We ran DFT (PBEsol) on RbSc13Ti6S32 (No. 10) and found that its V/N is 24 Å³/atom.
When CsRbW3Tc3Sb3Se3 (P21/m) is calculated with r2SCAN+rVV10, the V/N is 26 Å³/atom.
We ran r2SCAN meta-GGA on SrPbC4N4S4 (C2) and found that its V/N is 19 Å³/atom.
When Pd7Al (I4/mmm) is calculated with DFT (PBEsol), the V/N is 14 Å³/atom.
When Tl3Ce3TiS8 (No. 166) is calculated with r2SCAN+rVV10, the V/N is 28 Å³/atom.
When Tl2AgBaBr5 (Cmc21) is calculated with r2SCAN+rVV10, the V/N is 32 Å³/atom.
When columbite titanium(IV) oxide (uniaxial strain ∥ [010]: -1.2%) is calculated with SevenNet-0 (machine-learned potential), the V/N is 10 Å³/atom. Measurements on unstrained TiO2 (P42/mnm) find a volume of 10.39 Å³/atom (diffraction).
We ran r2SCAN meta-GGA on ordered Mg0.5Zn0.5O (No. 141) and found that its V/N is 10 Å³/atom.
We ran TM on zinc-blende MgSe (F-43m) (-1.2% biaxial strain in the (111) plane) and found that its V/N is 26 Å³/atom.
When Ti5Pt3Ni2Ge5 (No. 5) (15 GPa) is calculated with r2SCAN meta-GGA, the V/N is 15 Å³/atom.
When C7H8S (No. 4) (2 GPa) is calculated with HSE06+D3, the V/N is 9 Å³/atom.
When TlSe-type In0.5Ga0.5Se (uniaxial strain ∥ [110]: +0.8%) is calculated with r2SCAN meta-GGA, the V/N is 26 Å³/atom.
We ran r2SCAN+D4 on Sb2Se2Te (No. 160) and found that its V/N is 29 Å³/atom. Measurements on Sb2Se2Te (R3m) find a volume of 28.79 Å³/atom (diffraction).
When NiSc2O4 (No. 227) is calculated with r2SCAN+U, the V/N is 12 Å³/atom.
When Pt2Ni3TiAl6 (No. 38) (uniaxial strain ∥ [100]: +1.5%) is calculated with DFT (PBEsol), the V/N is 13 Å³/atom.
We ran vdW-DF2 on Si7C (No. 25) (uniaxial strain ∥ [100]: -2.4%) and found that its V/N is 18 Å³/atom.
When C2BrNO (No. 2) (3 GPa) is calculated with SevenNet-l3i5+D3(BJ) (machine-learned potential), the V/N is 16 Å³/atom.
We ran HSE12s on LaIrP (No. 109) and found that its V/N is 20 Å³/atom.
When Cs3SeS4 (No. 12) is calculated with r2SCAN+rVV10, the V/N is 36 Å³/atom.
When Sc5Rh6Ga (No. 71) is calculated with r2SCAN meta-GGA, the V/N is 16 Å³/atom.
We ran r2SCAN meta-GGA on Pt15Sc16RuO56 (No. 166) and found that its V/N is 11 Å³/atom.
When K4CePr3S8 (R-3m) is calculated with r2SCAN+rVV10, the V/N is 28 Å³/atom.
We ran r2SCAN meta-GGA on La3Ag11 (No. 71) and found that its V/N is 22 Å³/atom.
When AlB2N3 (No. 36) (8 GPa) is calculated with optB88-vdW, the V/N is 7 Å³/atom.